Calculated properties

* BaGa2Si2O8 [C2/c], Al on Si's site, site 8f at 0.14 0.07 0.9: HSE06 transition level above valence band (0/-1) 1.15 eV, transition level below conduction band (0/-1) 4.85 eV
* CsRb(O2)Cl [Cm]: r2SCAN+rVV10 shifted to the HSE06 gap theoretical onset above band gap 2.60 eV, onset of direct absorption at 10 per μm 5.28 eV, direct absorption at 589 nm 0.00 per μm, efficiency of an ideal solar cell 0.5 μm thick by direct absorption 0.3 %
* Na3LiNp3Se8 [R-3m]: r2SCAN+rVV10 quadrupole coupling size (Li) 0.021 MHz, highest NQR line (Li) 0.010 MHz
* BaCuSn(110) slab [C2/m], 16.6 Å film: PBEsol density of states within about 0.2 eV of the Fermi level 0.472 states/eV per atom
* manganese(II) tungstate (MnWO4) [P2/c]: PBEsol (remark: not the ground state) volume 11.2 Å³ per atom [experimental value: volume = 11.50 Å³/atom (diffraction)]
* HgZn4S2Te3 [R3m], neutral Te_Hg center, 40-atom cell: rMS-RPBEl theoretical gap between filled and empty levels 0.143 eV
* Ba2Sc7Hf2In3C3O2 [P4mm]: r2SCAN density 5.86 g/cm³, energy above competing phases 100 meV/atom, cohesive energy 5.45 eV/atom, states at Fermi level 0.34 per eV per atom
* CaBe2Ge2-type NdNi2As2: r2SCAN bulk modulus 129 GPa
* ScGa3N4 [Cm], at 300 K: r2SCAN lattice thermal conductivity (a) 61 W/(m K), lattice thermal conductivity (b) 82 W/(m K), lattice thermal conductivity (c) 58 W/(m K)
* AcAlNpO6 [P312]: r2SCAN+U energy above hull 19 meV/atom, density 7.46 g/cm³
* Ta2NiPd6 [P42/mnm]: r2SCAN mean interband ε2 from 800 to 2500 nm 39
* ScNb2O6 [P21/c]: r2SCAN0 theoretical least direct gap 2.09 eV, density 5.12 g/cm³, energy above competing phases 47 meV/atom
* amorphous HfO2–La2O3–Al2O3 (75 mol% HfO2, 21.9 mol% La2O3, 3.1 mol% Al2O3): r2SCAN with HSE06's shift (remark: a learned potential made the glass) theoretical Tauc gap 5.475 eV, refractive index at 633 nm 2.049
* TlLaO [P4/nmm]: r2SCAN colour CIELAB (L*) 82, colour CIELAB (a*) -4, colour CIELAB (b*) 3, colour CIELAB (C*) 4
* monolayer HfSe2 on a VS2 electrode: r2SCAN+rVV10 unrelaxed work of separation 0.274 J/m², spacing 3.318 Å, work function of the contact 5.685 eV, change of vacuum level on adding the sheet -0.150 eV
* RbHgRhF6 [P312]: HSE06 theoretical least direct gap 3.63 eV, theoretical band gap with spin-orbit coupling 3.42 eV, theoretical least direct gap with spin-orbit coupling 3.53 eV
* Hf2Zr2C3 [C2/m]: r2SCAN resistivity rise at 300 K 0.46 % per K, resistivity at 77 K 2.1 μΩ cm, resistivity of 8nm wire along best of three axes at 300 K 28 μΩ cm, current weighted mean free path at 300 K 8.2 nm, Drude lifetime at 300 K 15 fs, electronic thermal conductivity by Wiedemann Franz at 300 K 31 W/(m K)
* ThCo5 [P6/mmm]: r2SCAN absorption of a small sphere in water (400 to 700 nm) 13 μm²/μm³, absorption of a small sphere in water (700 to 1350 nm) 3.9 μm²/μm³
* Cu2HgGeTeSe3 [Cm], at 300 K: r2SCAN+rVV10 cubic forces at classical thermal displacements percent of harmonic 23, four phonon percent of heat carrying phonons scattering 24, tunnelling percent of conductivity 6
* hafnium zirconate (HfZrO4) [Pc], nearest-neighbor Si_Hf–Al_Zr pair, an ordered alloy: r2SCAN (remark: some electrons of Al_Zr–Si_Hf(-2) may be the host's own) transition level above valence band (-1/-2) 4.37 eV
* Cu4Si [I4/m]: r2SCAN density of states within about 0.4 eV of the Fermi level 0.243 states/eV per atom
* skutterudite iridium triphosphide(310) slab, terminated by a half-occupied layer of Ir, with P beneath: r2SCAN outer atoms move out from slab middle (Ir) -0.30 Å
* chalcopyrite magnesium germanium diphosphide, +2.25% shear strain between [100] and [001]: PBEsol energy relative to the unstrained cell 1.547 meV/atom, shear stress 1.005 GPa
* G-phase Sc6Ni16Ge7: r2SCAN elastic constant (C11) 264 GPa, elastic constant (C12) 111 GPa, elastic constant (C44) 76.2 GPa
* SrAuGa6 [P4/mmm]: r2SCAN width of hyperbolic range 0.00 eV, mean interband ε2 from 800 to 2500 nm 30
* RbUMoO6 [Imma]: HSE06 sizes of the largest moments within atomic spheres (Mo) 0.49 μB, sizes of the largest moments within atomic spheres (U) 0.12 μB
* Sr3Pd [Cmcm]: r2SCAN+rVV10 elastic constant (C44) 6.9 GPa, elastic constant (C55) 14.0 GPa, elastic constant (C66) 12.9 GPa
* Bi6SeO12 [R-3], Sn on Bi's site, in equilibrium with the phases into which the crystal would decompose: r2SCAN with HSE06 band edges formation energy with Fermi level at valence band top (charge 0) 1.61 eV, formation energy with Fermi level at valence band top (charge -1) 4.52 eV
* Mg3MnPd4 [P4/mmm]: r2SCAN density 7.41 g/cm³
* AgAuCd2 [Fm-3m]: r2SCAN permittivity at 633 nm (ε1) -7.5, permittivity at 633 nm (ε2) 12
* Cs2TiI4 [Fmmm]: r2SCAN+U+rVV10 sizes of spin moments (with spin-orbit coupling, Ti) 1.70 μB
* SrSbF5(010) slab [Pbcm]: r2SCAN+rVV10 surface energy 0.40 J/m²